First-principles data

RaWF6 (C2/m) | DFT-HSE06 | largest magnitude of the magnetisation integrated over one W-centred atomic sphere: 0.92 μ_B
AgZnCrF₆ (#163) | DFT-HSE06 | largest magnitude of the magnetisation integrated over one Cr-centred atomic sphere: 2.44 μ_B
RaMn(AsO₄)₂ (#12) | DFT-HSE06 | largest magnitude of the magnetisation integrated over one Mn-centred atomic sphere: 2.59 μ_B
apatite-type Ba₅Mn₃O₁₂F | DFT-HSE06 | largest magnitude of the magnetisation integrated over one Mn-centred atomic sphere: 1.56 μ_B
NaLi₂CeI₆ (#146) | DFT-HSE06 | largest magnitude of the magnetisation integrated over one Ce-centred atomic sphere: 1.01 μ_B
Ce₅Ta₂O₁₂ (#12) | DFT-HSE06 | largest magnitude of the magnetisation integrated over one Ce-centred atomic sphere: 0.96 μ_B | largest magnitude of the magnetisation integrated over one Ta-centred atomic sphere: 0.17 μ_B
Ba2FeHfO6 (Fm-3m) | DFT-HSE06 | largest magnitude of the magnetisation integrated over one Fe-centred atomic sphere: 3.68 μ_B
SrCaV(PO₄)₂ (#2) | DFT-HSE06 | largest magnitude of the magnetisation integrated over one V-centred atomic sphere: 2.23 μ_B
GaCrGeO₆ (#102) | DFT-HSE06 | largest magnitude of the magnetisation integrated over one Cr-centred atomic sphere: 1.10 μ_B
Cu5O2(SeO3)2Cl2 (P21/c) | DFT-HSE06 | largest magnitude of the magnetisation integrated over one Cu-centred atomic sphere: 0.73 μ_B | largest magnitude of the magnetisation integrated over one O-centred atomic sphere: 0.18 μ_B
La2CeN3 (C2/c) | DFT-HSE06 | largest magnitude of the magnetisation integrated over one Ce-centred atomic sphere: 0.79 μ_B
PbNi(SeO3)2 (Pnma) | DFT-HSE06 | largest magnitude of the magnetisation integrated over one Ni-centred atomic sphere: 1.73 μ_B
BiCrO3 (Pnma) | DFT-HSE06 | largest magnitude of the magnetisation integrated over one Cr-centred atomic sphere: 2.44 μ_B; vs observed: BiCrO3 (monoclinic distorted perovskite, C2/c): ordered moment 2.55 μB (powder, for Cr, neutron diffraction)
NiGaRhO4 (P4122) | DFT-HSE06 | largest magnitude of the magnetisation integrated over one Ni-centred atomic sphere: 1.71 μ_B
Sr₂TiMoO₆ (#47) | DFT-HSE06 | largest magnitude of the magnetisation integrated over one Mo-centred atomic sphere: 0.90 μ_B
CrH₂P₃O₁₀·2H₂O (#13) | DFT-HSE06 | largest magnitude of the magnetisation integrated over one Cr-centred atomic sphere: 2.44 μ_B
K2YbHgF6 (C2) | DFT-HSE06 | largest magnitude of the magnetisation integrated over one Yb-centred atomic sphere: 0.98 μ_B | largest magnitude of the magnetisation integrated over one Hg-centred atomic sphere: 0.28 μ_B
rutile-type manganese difluoride | DFT-HSE06 | largest magnitude of the magnetisation integrated over one Mn-centred atomic sphere: 4.27 μ_B; vs observed: ordered moment 5 μB (rutile, for Mn)
Ta₅S₈ (#194) | DFT-HSE06 | largest magnitude of the magnetisation integrated over one Ta-centred atomic sphere: 0.75 μ_B
K2MgMnCl6 (R-3m) | DFT-HSE06 | largest magnitude of the magnetisation integrated over one Mn-centred atomic sphere: 4.46 μ_B
LaZnFe2O6 (Pm) | DFT-HSE06 | largest magnitude of the magnetisation integrated over one Fe-centred atomic sphere: 3.86 μ_B
BaSr₇Co₂Fe₆O₂₄ (#38) | DFT-HSE06 | largest magnitude of the magnetisation integrated over one Fe-centred atomic sphere: 3.46 μ_B | largest magnitude of the magnetisation integrated over one Co-centred atomic sphere: 2.94 μ_B | largest magnitude of the magnetisation integrated over one O-centred atomic sphere: 0.28 μ_B
K₂VCl₄F₂ (#12) | DFT-HSE06 | largest magnitude of the magnetisation integrated over one V-centred atomic sphere: 0.75 μ_B
Ca2LaTi2O7 (I4/mmm) | DFT-HSE06 | largest magnitude of the magnetisation integrated over one Ti-centred atomic sphere: 0.27 μ_B
ZrMoO₄ (#141) | DFT-HSE06 | largest magnitude of the magnetisation integrated over one Mo-centred atomic sphere: 1.29 μ_B
Ce₃CI₅ (#2) | DFT-HSE06 | largest magnitude of the magnetisation integrated over one Ce-centred atomic sphere: 1.01 μ_B
Sr₂VMoO₆ (#47) | DFT-HSE06 | largest magnitude of the magnetisation integrated over one V-centred atomic sphere: 1.40 μ_B | largest magnitude of the magnetisation integrated over one Mo-centred atomic sphere: 0.88 μ_B
Na3Cr3TiO8 (R-3m) | DFT-HSE06 | largest magnitude of the magnetisation integrated over one Cr-centred atomic sphere: 2.47 μ_B
La3FeO7 (Cmcm) | DFT-HSE06 | largest magnitude of the magnetisation integrated over one Fe-centred atomic sphere: 2.86 μ_B | largest magnitude of the magnetisation integrated over one O-centred atomic sphere: 0.18 μ_B
KTl2MnCl6 (P-1) | DFT-HSE06 | largest magnitude of the magnetisation integrated over one Mn-centred atomic sphere: 3.72 μ_B
BiCr₃(BO₃)₄ (#155) | DFT-HSE06 | largest magnitude of the magnetisation integrated over one Cr-centred atomic sphere: 2.45 μ_B
IrClF4 (P21) | DFT-HSE06 | largest magnitude of the magnetisation integrated over one Ir-centred atomic sphere: 0.85 μ_B | largest magnitude of the magnetisation integrated over one F-centred atomic sphere: 0.18 μ_B | largest magnitude of the magnetisation integrated over one Cl-centred atomic sphere: 0.14 μ_B